formula  space group  system  theory  remark  result  experimental value
Ga7AlP8  F-43m  -  GW (G₀W₀@r2SCAN)  -  computed VBM–CBM gap 2.41 eV  -
RuMnV  P3m1  -  r2SCAN meta-GGA  -  saturation magnetisation μ_0M_s 0.45 T; degree of spin polarisation at the Fermi energy -48 %  -
SnRh$_{5}$Mg$_{2}$Si$_{2}$  P4/mbm  -  r2SCAN meta-GGA  -  V$_{zz}$(Si) -2.94 ×10²¹ V/m²; Si-site field-gradient asymmetry parameter 0.33  -
Al$_{4}$InN$_{2}$Sb$_{3}$  R3m  -  r2SCAN meta-GGA  -  formation energy per atom -0.08 eV/atom  -
B20 RuGe  -  -  DFT (PBEsol)  -  lowest ω$_{opt}$(Γ) (< 0 if imaginary) 118.7 1/cm; orientation-averaged phonon thermal conductivity at room temperature 8.006 W/(m·K); directionally averaged lattice thermal conductivity at room temperature without isotope scattering 8.296 W/(m·K)  -
Nb2Se3  P21/m  -  TM  -  computed VBM–CBM gap 0.00 eV  band gap 0 eV (a metal, no gap)
ScInTe3  Cmc21  at 300 K  r2SCAN+rVV10  -  κ$_{L}$ along a 4.1 W/(m·K); κ$_{lat}$ (b axis) 0.64 W/(m·K); lattice thermal conductivity along [001] 2.9 W/(m·K)  -
zincblende gallium monophosphide  -  Na$_{Ga}$, 6.25% Na substitution  r2SCAN meta-GGA  doubtful: the moment doesn't fit the electron count, so bands are partly filled on this k-mesh  net spin magnetisation per cell 0.889 μ_B; maximum local spin moment 0.100 μ_B  -